compound, symmetry, method, result, lab value
HgP₂, Pna2₁, r²SCAN shifted to the HSE06 gap, calculated blueshift of the absorption onset from the bandgap 0.21 eV; photon energy hν at the 10 per micron onset of direct absorption 2.32 eV; optical absorption coefficient for vertical transitions at a wavelength of 589 nm 0.78 per μm; ideal PCE at 0.5 μm absorber thickness (direct transitions only) 18.3 %, -
cation-ordered rock-salt NbLi₃O₄, -, hybrid DFT (HSE06), calculated VBM–CBM gap 5.51 eV, -
Li3P, Fm-3m, "r²SCAN+rVV10, at 300 K with vibrations", phonon-corrected volume V at 300 K from the r2SCAN meta-GGA 13.51 Å³ per atom, "Li3P (P63/mmc): volume 14.63 Å³/atom (167 K, diffraction)"
AgTe₅, Cmcm, DFT (r2SCAN), formation energy per atom 0.01 eV/atom, -
C₂₈H₂₈Cu₂I₂N₆S₂, P-1, r²SCAN+rVV10, calculated smallest valence-to-conduction band separation at the same k-point 1.46 eV; calculated electronic band gap Eg with SOC included 1.42 eV, -
Pt₂YGe₂, P4/nmm, DFT (r2SCAN), ε2^inter(0.5 eV) 49; ε2^inter(0.75 eV) 34; ε2^inter(1 eV) 28; ε2^inter(1.25 eV) 22; ε2^inter(1.5 eV) 18; ε2^inter(2 eV) 13, -
Zn₃Pt₂Ni, P4/mmm, DFT (r2SCAN), ε2^inter(3 eV) 9.8; ε2^inter(5 eV) 6.9, -
NiAs/β-Ga₂O₃(100) contact, -, DFT (r2SCAN), interface energy 1.46 J/m2, -
ε-FeO₂H, -, r²SCAN+U, electron mass parallel to the a-axis 1.4 m0; conduction-band effective mass along b 25 m0, -
AlTiIr₂, I4/mmm, DFT (r2SCAN), product of resistivity and electron mean free path along the least favourable axis 220 ×10⁻¹⁶ Ω m², -
trigonal BaSi2, P-3m1, DFT (PBEsol), D(E) averaged from about 0.2 eV below to about 0.2 eV above EF 0.377 states/eV per atom; Fermi velocity averaged over the Fermi surface 5.742 10⁵ m/s; direction-averaged ωp 4.105 eV; intraband plasma frequency ωp (E ∥ ab) 4.392 eV; c-axis Drude plasma frequency 3.460 eV; direction-averaged ρλ 20.31 10⁻¹⁶ Ω m², -
NbRbCsI₆, C2, r²SCAN+rVV10 shifted to the HSE06 gap, calculated blueshift of the absorption onset from the bandgap 0.13 eV; photon energy hν at the 10 per micron onset of direct absorption 2.22 eV; optical absorption coefficient for vertical transitions at a wavelength of 589 nm 2.3 per μm; ideal PCE at 0.5 μm absorber thickness (direct transitions only) 24.3 %, -